Computed values

triclinic Cu9O10 (P-1) | r²SCAN+U+rVV10 | bulk modulus B0: 103 GPa
tetragonal YZnAsO (P4/nmm) | r²SCAN for the defects, against the other code's G0W0 band edges | p-type Fermi-level pinning energy relative to the G₀W₀ valence band maximum: -0.14 eV | n-type doping limit below the G0W0 CBM: 0.76 eV
HfAuSi (Cmcm) | DFT (r2SCAN) | density of states at the Fermi energy: 0.36 per eV per atom
orthorhombic La3SiN4F (Pnma) | DFT (r2SCAN) | highest phonon frequency ω_max: 899 cm^-1 | highest Γ-point LO phonon wavenumber: 899 cm^-1 | ⟨ωph⟩: 329 cm^-1 | Debye characteristic temperature from the first moment of the phonon spectrum: 630 K | largest gap in the vibrational density of states (VDOS): 172 cm^-1 | zero-point energy (ZPE): 61.1 meV per atom
monoclinic LuScGe2O7 (C2) | DFT (r2SCAN) | average volume per atom: 13.0 Å³/atom
orthorhombic Sr3In2Sn2 (Immm) | DFT (r2SCAN) | In 5s electron count per atom (filled states): 1.2 | occupied In 5s band centre relative to EF: -6.05 eV | In 5p electron count per atom (filled states): 2.6 | occupied In 5p band centre relative to EF: -2.43 eV | Sn 5s electron count per atom (filled states): 1.5 | occupied Sn 5s band centre relative to EF: -7.27 eV
monoclinic AgInMoO5 (C2/c) | DFT (r2SCAN) | average volume of silver atoms by Bader partitioning: 20.0 Å³ | average volume of indium atoms by Bader partitioning: 11.9 Å³ | average volume of molybdenum atoms by Bader partitioning: 11.0 Å³ | average volume of oxygen atoms by Bader partitioning: 15.3 Å³
monoclinic Tl2CeNp2S6 (C2/m) | r²SCAN+rVV10 | Tl 6s electron count per atom (filled states): 1.9 | VBM-referenced center of mass of the occupied Tl 6s partial DOS: -4.74 eV | Tl 6p electron count per atom (filled states): 0.9 | Ce 5d electron count per atom (filled states): 2.0 | Ce 4f electron count per atom (filled states): 1.1 | VBM-referenced center of mass of the occupied Ce 4f partial DOS: -0.90 eV
tetragonal CuAg2Zn (P4mm) | DFT (r2SCAN) | density of states at the Fermi energy: 0.26 per eV per atom
trigonal PuBr2 (P-3m1) | r²SCAN+rVV10 | Pu 6d electron count per atom (filled states): 1.9 | Pu 5f electron count per atom (filled states): 5.7 | occupied Pu 5f band centre relative to EF: -1.16 eV | Br 4p electron count per atom (filled states): 5.1 | occupied Br 4p band centre relative to EF: -4.84 eV
tetragonal In4GeSb2Se (I-42m) | DFT (r2SCAN) | bulk modulus B0: 45 GPa
monoclinic Y2PdGa2 (C2/m) | DFT (r2SCAN) | absorptive part of the interband relative permittivity at 0.5 eV: 54 | absorptive part of the interband relative permittivity at 0.75 eV: 48 | absorptive part of the interband relative permittivity at 1 eV: 43 | absorptive part of the interband relative permittivity at 1.25 eV: 26 | absorptive part of the interband relative permittivity at 1.5 eV: 22 | absorptive part of the interband relative permittivity at 2 eV: 12
YOBr (P4/nmm) | HSE06+D3 | effective mass of electrons: 0.67 mₑ
tetragonal Pb3HgTe4 (P4/mmm) | GFN1-xTB (tight binding) | lowest zone-center optical phonon frequency (negative if imaginary): 25.30 cm^-1
hexagonal La3NbSb5 (P63/mcm) | r²SCAN+rVV10 | optical absorption per unit volume of a small spherical particle in water between 400 and 700 nm: 13 μm²/μm³ | optical absorption per unit volume of a small spherical particle in water between 700 and 1350 nm: 4.8 μm²/μm³
monoclinic Au2SbP2 (C2/m), 121Sb Mössbauer parameters | DFT (r2SCAN) | chemical isomer shift of antimony with respect to InSb: -2.85 mm/s | quadrupole coupling eQV_zz at the Sb site: 5.71 mm/s | electric field gradient Vzz at Sb: 13.0 ×10²¹ V/m² | ηQ(Sb): 0.99
C4H8B8N2 (C2/c) | r²SCAN+rVV10 | B/G: 1.61 | compressional wave velocity: 3.72 km/s | transverse acoustic velocity: 2.17 km/s | average speed of sound: 2.41 km/s | θD: 333 K | κ_min: 0.97 W/(m·K)
Mn4CoAl5 (P4/mmm) | DFT (PBEsol) | average volume per atom: 12.4 Å³/atom
monoclinic BaAg2SiSe2S2 (C2) | DFT (r2SCAN) | density: 5.03 g cm⁻³ | ΔE vs. competing phases: 9 meV per atom | atomization energy per atom: 3.92 eV atom⁻¹
orthorhombic ZrMo2B4 (Immm), (010) surface plane, 8.2 Å film | DFT (PBEsol) | WF: 4.53 eV
monoclinic K2ThGe2O6 (C2/m) | DFT (r2SCAN) | energy separation ΔE to the next valence band: 1.10 eV
cubic K3TaS4 (I-43m) | PET-OMat-S (machine-learned potential) | lowest zone-center optical phonon frequency (negative if imaginary): 46.10 cm^-1
Ge/Si0.65625Ge0.21875Sn0.125 on Ge(001) | HSE06 + spin-orbit coupling | valence band offset of Ge with respect to Si0.65625Ge0.21875Sn0.125: 0.317 eV | theoretical band gap of Ge: 0.716 eV | theoretical band gap of Si0.65625Ge0.21875Sn0.125: 0.724 eV
monoclinic CdZn2Cl6 (C2/c) | r²SCAN+rVV10 | E above hull: 42 meV per atom | atomization energy per atom: 2.78 eV atom⁻¹ | density: 3.22 g cm⁻³
monoclinic HfZr2VN4 (C2), spins ferromagnetic | DFT (PBEsol) | density of states N(E) averaged over approximately EF ± 0.4 eV: 0.443 states/eV per atom | spin polarization around the Fermi energy: 19.26 % | maximum site-projected spin moment: 1.020 μB
rhombohedral GaBAs2 (R3m), +1% biaxial strain in the (10-10) plane | mBEEF | theoretical direct gap Eg,dir: 0.696 eV
orthorhombic Pt6B (Fddd) | DFT (r2SCAN) | optical reflectivity R at 450 nm: 57 % | optical reflectivity R at 550 nm: 64 % | optical reflectivity R at 633 nm: 68 % | optical reflectivity R at 650 nm: 69 %
In5Al2Sb7 (I-4m2), on the lattice of Ga5Al2Sb7 | DFT (PBEsol) | directionally averaged hole effective mass (harmonic mean): 0.123 mₑ
rhombohedral Sc2RhZn3 (R-3m) | DFT (r2SCAN) | Sc 3d projected DOS at the Fermi level (states/eV per Sc atom): 0.99 | Rh 4d projected DOS at the Fermi level (states/eV per Rh atom): 0.70 | Zn 3d projected DOS at the Fermi level (states/eV per Zn atom): 0.022
tetragonal SrC4O4 (I41/amd) | HSE06+BSE | binding energy E_bind of the lowest momentum-direct exciton: 2.884 eV | energy of the lowest optically active exciton: 4.375 eV | n at 589 nm including e–h interaction: 1.754
Ag3AlB8 (P6/mmm) | MS-B86bl | heat of formation: 0.31 eV atom⁻¹
rock-salt KBr (Fm-3m), on the r2SCAN+rVV10 structure | r²SCAN+rVV10 with independent particles and r²SCAN+rVV10's gap, at 589 nm | refractive index: 1.67 | linear birefringence: 0.000 [observed: refractive index 1.56 (at 587.6 nm, 295 K)]